Ba[BO(OH)2]2 (C2/m, monoclinic) by DFT (r2SCAN) -> volume 10.9 Å³/atom
Cs2K4HgS3 (R3m, rhombohedral) by r2SCAN with spin-orbit coupling -> spin splitting at the conduction edge in r2SCAN 333 meV, spin splitting at the valence edge in r2SCAN 24 meV, valley splitting of the valence edge in r2SCAN 24 meV
Na3CuFe2O6 (C2, monoclinic) by DFT (r2SCAN) -> density 4.48 g/cm³, energy above competing phases 48 meV/atom, cohesive energy 4.33 eV/atom
ordered Cs0.25Li0.75F (P-62c, hexagonal) by DFT (r2SCAN) -> volume 15.3 Å³/atom
LiBiSe2 (P-3m1, trigonal) by HSEsol -> computed least direct gap 1.57 eV, density 6.60 g/cm³
AlTh2SiN5 (Ima2) by DFT (r2SCAN) -> electronic permittivity by r2SCAN 7.23
GdTa4C5 (R-3m, rhombohedral) by DFT (r2SCAN) -> density 13.08 g/cm³, energy above competing phases -3 meV/atom, cohesive energy 8.02 eV/atom, states at Fermi level 0.26 per eV per atom
tetragonal MnCuAs by DFT (r2SCAN) -> density 7.11 g/cm³, energy above competing phases 131 meV/atom, cohesive energy 3.50 eV/atom, states at Fermi level 0.47 per eV per atom
GaAlNP (Pmc21, orthorhombic), (001) plane strained biaxially by +1.5%, remaining dimensions unchanged by HSE06@PBE -> computed band gap 0.91 eV
zinc-blende GaP (F-43m), +2.4% biaxial strain in the (001) plane, other dimensions held by PBE+D3(BJ) -> hole mass (harmonic mean over directions) 0.178 m_e, energy relative to the unstrained cell 13.13 meV/atom, mean in-plane stress, positive in tension 4.014 GPa; vs experimental value: unstrained GaP (F-43m): hole mass 0.5 m_e (298 K)
CdTe, doped with 10^18 cm⁻³ As, grown at 900 °C with anion share 0 by r2SCAN -> log10 of the holes per cm³ 17.84, log10 of the compensating charge per cm³ 16.23, supersaturation -0.797 eV
Al(NH3)2I3 (C2/m) by the Bethe-Salpeter equation (on r2SCAN's bands) -> total oscillator strength of the first bright exciton 0.56 per nm³, height of the lowest singlet exciton above the lowest triplet 302.7 meV, best-polarised oscillator strength of the first bright exciton 1.7 per nm³, binding energy of the lowest singlet exciton by the Bethe-Salpeter equation 0.813 eV, height of the first bright exciton above the lowest singlet 0.000 meV
LiSrIrIn4 (P4/mmm, tetragonal) by DFT (r2SCAN) -> density 7.27 g/cm³, energy above competing phases 155 meV/atom, cohesive energy 3.21 eV/atom, states at Fermi level 0.60 per eV per atom
TaSiC2, (11-20) film, about 10 Å thick (on the ordered crystal's own axes) by DFT-PBEsol -> density of states within about 0.2 eV of the Fermi level 0.247 states/eV per atom
BaS3 (P-421m, tetragonal) by hybrid DFT (HSE06) -> computed least direct gap 2.48 eV; vs experimental value: BaS3 (P-421m): optical gap 2.6 eV (give or take 0.1, at room temperature, from a Tauc plot of transmittance, on a polycrystalline film)
KCaSb (F-43m, cubic) by r2SCAN+rVV10 -> net magnetic moment 0.00 μB/atom
α-SnSe, nanosheet, 2 monolayers by optB88-vdW (remark: doubtful) -> cleavage energy 0.46 J/m2
tetragonal BaTiO3 (P4mm, tetragonal), at 2.5 gigapascals by DFT-PBE -> mean electron effective mass 0.63 m_e; vs experimental value: BaTiO3 (P4mm) at ambient pressure: electron mass 6.5 m_e
ScTlSe2 (R-3m, rhombohedral) by DFT-PBE -> formation energy -1.26 eV/atom
A15 W3Si (Pm-3n, cubic) by DFT-PBE -> density 15.93 g/cm³, energy above competing phases 75 meV/atom, cohesive energy 7.49 eV/atom, states at Fermi level 0.41 per eV per atom; vs experimental value: density 16.2 g/cm³ (X-ray)
TlAlSe2 (I4/mcm, tetragonal) by hybrid DFT (HSE06) -> computed band gap 1.07 eV
LaGa2 (P6/mmm, hexagonal) by DFT-PBE -> formation energy -0.71 eV/atom; vs experimental value: formation enthalpy -207 kJ/mol, or -0.7151 eV/atom (298.15 K, liquid gallium solution calorimetry)
TlAgSe (P4/nmm) by hybrid DFT (HSE06) -> computed band gap 0.83 eV
CsAu4Sn3 (P4/mmm) by DFT-PBE -> density 9.55 g/cm³, energy above competing phases 92 meV/atom, cohesive energy 2.97 eV/atom, states at Fermi level 0.43 per eV per atom